DFT results

Within HSE06, C11H19NO8 [P2_1] is found to have a calculated VBM–CBM gap of 4.7 eV.
MgPdSn [F-43m] was studied in r2SCAN, where its calculated VBM–CBM gap equals 0.0 eV.
Within r2SCAN, Sr3YIr8 [P-4m2] is found to have a formation energy from the elements of -0.5 eV/atom.
Within r2SCAN, BeP2 [C2/c] is found to have a temperature coefficient of the valence band edge at 300 K (fixed lattice) of 0.13 meV/K, a shift of the valence band top due to zero-point vibrations in a fixed cell of 50 meV and a VB edge energy shift ΔE_v at 300 K excluding lattice expansion of 70 meV.
Within r2SCAN, Ca5Au2Ga [I4/mcm] is found to have a plasma frequency of 2.47 eV, an rms band velocity at the Fermi level of 3.37 ×10⁵ m/s, a ρ·λ of 29.0 ×10⁻¹⁶ Ω m², a minimum plasma frequency of 2.39 eV, a largest principal value of ω_p of 2.51 eV and a resistivity × MFP along the best axis of 27.8 ×10⁻¹⁶ Ω m².
S on As's site next to a vacancy of Ga in CuAu-I ordered InGaAs2 [P-4m2] (an ordered alloy) was studied in HSE06 (remark: v_Ga can rearrange into a lower defect), where its binding energy (E_F at midgap, isolated defects minus complex) equals 1.13 eV and its binding energy (E_F at the CBM, isolated defects minus complex) equals 1.34 eV.
Within r2SCAN+U, SrVO3 [P4/mbm] is found to have a formation energy from the elements of -3.0 eV/atom.
CaAgO2 [C2/m] was studied in r2SCAN, where its calculated VBM–CBM gap equals 0.0 eV.
ReO2Cl3 [Pnnm] was studied in r2SCAN+rVV10, where its ⟨V_Bader⟩(Re) equals 10.8 Å³, its ⟨V_Bader⟩(O) equals 15.0 Å³ and its ⟨V_Bader⟩(Cl) equals 27.4 Å³.
Hf5Hg3 [P4/mmm] was studied in r2SCAN, where its volumetric mass density equals 14.57 g/cc, its energy above the lowest-energy combination of other phases equals 10 meV per atom, its cohesive energy E_c equals 4.30 eV/atom and its Fermi-level density of states equals 0.79 per eV per atom.
Within r2SCAN+rVV10 shifted to the HSE06 gap, K3NdSm2Te6 [C2/m] (remark: 4f levels left out) is found to have a calculated energy difference ΔE (absorption onset minus band gap) of 0.83 eV, a threshold energy for direct absorption of 10 per micrometer of 2.81 eV, a direct optical absorption coefficient α at λ = 589 nm of 0.00 per μm and an ideal solar conversion efficiency of a 0.5 micron thick PV cell without phonon-assisted absorption of 5.9 %.
O incorporated on the As sublattice (OAs) in CaAl2Si2-type BaMg2As2 was studied in r2SCAN+rVV10 with HSE06 band edges, where its E_ZPL (hole capture, initial charge 0) equals 1.44 eV, its d_FC (hole capture, initial charge state 0) equals 0.29 eV, its average vibrational quantum for hole capture by a center of charge 0 equals 37 meV, its lower bound on the electron–phonon coupling strength (Huang–Rhys S) for hole capture at defect charge 0 equals 7.9, its ΔE_b (classical, nonradiative hole capture, q = 0) equals 1.12 eV and its luminescence band maximum for radiative capture of a hole by the defect with charge 0 equals 1.15 eV.
Tl2Cu2Hf3Se8 [C2/m] was studied in HSE06, where its calculated VBM–CBM gap equals 1.3 eV.
Within HSE06, LiH4IO6·H2O [P-1] is found to have a calculated minimum vertical gap between the valence and conduction bands of 4.70 eV, a calculated E_g^SOC of 4.71 eV and a calculated min. direct gap (incl. SOC) of 4.71 eV.
Within r2SCAN, the Sr2YbTaO6(10-1) surface [P2_1/c] (outermost layer O, subsurface O and O) is found to have a γ_surf of 1.3 J/m^2.
the FeCo5Ni2(100) surface [I4/mmm] (film thickness 6.9 Å) was studied in PBEsol, where its workfunction equals 4.8 eV.
Within r2SCAN, ScSb [P6_3/mmc] is found to have a formation energy from the elements of -1.1 eV/atom. Experiment gives ScSb (Fm-3m) a formation enthalpy of -224 kJ/mol (298 K, direct synthesis calorimetry).
Co2GaTaS6 [R3m] was studied in r2SCAN+rVV10 (remark: the magnetic order is undecided), where its site magnetic moment (max.) equals 1.90 μ_B, its magnetisation μ_0M equals 0.06 T, its absolute DOS spin polarization at E_F equals 61 % and its energy by which FM order is favored over the best competing order equals 0.0 meV per magnetic atom.
silver(100) (Fm-3m) on palladium sulfide (001) (P4_2/m) was studied in r2SCAN+rVV10 (remark: this method failed a lab check: work of separation), where its ideal work of separation equals 1.65 J/m^2.
Nb2FePtSn2 [I-42d] (-3% biaxial strain parallel to (100)) was studied in PET-OMat-S (machine-learned potential) (remark: without LO-TO splitting), where its top zone-centre optical mode equals 279 1/cm.
CsRb3Os2O8 [P-3m1] was studied in r2SCAN, where its ⟨μ_spin(Os)⟩ including induced moments equals 2 μ_B.
MoSi2-type OsAl2 was studied in r2SCAN + spin-orbit coupling (remark: The undoped crystal's own electrons and holes change the coefficient by 10 μV/K or more up to 10¹⁸ per cm³ at 600 K and up to 10¹⁹ at 900 K, and the second set's often at heavier doping and lower temperature too. Those values hang on the gap, and on giving electrons and holes the same relaxation time. HSE06 gives these bands a gap of 1.05 eV), where its a-axis electrical conductivity per relaxation time σ/τ of the undoped material at 300 K equals 0.00014 ×10¹⁸ per Ω m s, its a-axis electrical conductivity per relaxation time σ/τ of the undoped material at 600 K equals 0.061 ×10¹⁸ per Ω m s, its a-axis electrical conductivity per relaxation time σ/τ of the undoped material at 900 K equals 0.62 ×10¹⁸ per Ω m s, its σ_cc/τ at zero doping and T = 300 K equals 0.00029 ×10¹⁸ per Ω m s, its σ_cc/τ at zero doping and T = 600 K equals 0.13 ×10¹⁸ per Ω m s and its σ_cc/τ at zero doping and T = 900 K equals 1.3 ×10¹⁸ per Ω m s.
Al9Si2O16(BO3) [Cm] was studied in r2SCAN, where its band gap pressure coefficient equals 33.5 meV/GPa, its calculated ∂E_g/∂(ln V) equals -5.61 eV, its calculated rate of change of the minimum vertical gap with the natural logarithm of volume equals -5.64 eV and its bulk modulus −V(∂P/∂V) equals 168 GPa.
Within r2SCAN+rVV10 with HSE06 band edges, copper gallium sulfide (110) (I-42d) on silicon(110) (Fd-3m) (remark: not checked against measurements) is found to have a valence band offset of the film with respect to the substrate of -0.70 eV.
Within r2SCAN+rVV10, Pbcn MgTe2O5(010) on P63/m LaBr3(10-11) is found to have an ideal work of separation of 0.47 J/m^2, a shortest nearest-neighbor distance across the interface of 2.35 Å and a dipole potential step across the interface of -0.57 eV.
Within r2SCAN+rVV10, Sr2SiS4 [Ama2] is found to have a m_e* of 1.10 m0.
Sr2CrF8 [C2/m] was studied in HSE06, where its calculated minimum vertical gap between the valence and conduction bands equals 3.03 eV.
Within r2SCAN, Ta5NbRu4 [C2/m] is found to have a plasma frequency of 3.53 eV, an rms band velocity at the Fermi level of 3.28 ×10⁵ m/s, a ρ·λ of 15.3 ×10⁻¹⁶ Ω m², a minimum plasma frequency of 2.82 eV, a largest principal value of ω_p of 4.27 eV and a resistivity × MFP along the best axis of 10.8 ×10⁻¹⁶ Ω m².
Mg2CdS3 [Fdd2] was studied in r2SCAN, where its elastic constant C11 equals 92.9 GPa, its elastic constant C12 equals 33.7 GPa, its elastic constant C13 equals 52.6 GPa, its elastic constant C22 equals 93.1 GPa, its elastic constant C23 equals 52.6 GPa and its elastic constant C33 equals 74.4 GPa.
Within HSE06 + spin-orbit coupling, conduction-band electrons in zincblende MgSe is found to have a (S²σ/τ)_max at T = 300 K of 1.9 ×10¹⁰ W/(m K² s), a (S²σ/τ)_max at T = 600 K of 5.1 ×10¹⁰ W/(m K² s) and a (S²σ/τ)_max at T = 900 K of 12 ×10¹⁰ W/(m K² s).
Within r2SCAN+rVV10, C12H14CoN4O5Se2 [P-1] is found to have an avg. Bader charge (Co) of 1.47 e, an avg. Bader charge (C) of 0.28 e, an avg. Bader charge (O) of -1.03 e, an avg. Bader charge (N) of -1.11 e, an avg. Bader charge (H) of 0.34 e and an avg. Bader charge (Se) of -0.02 e.
Li3Mn5Te8 [P-4m2] was studied in r2SCAN, where its volumetric mass density equals 4.45 g/cc, its energy above the lowest-energy combination of other phases equals 109 meV per atom, its cohesive energy E_c equals 3.05 eV/atom and its Fermi-level density of states equals 0.38 per eV per atom.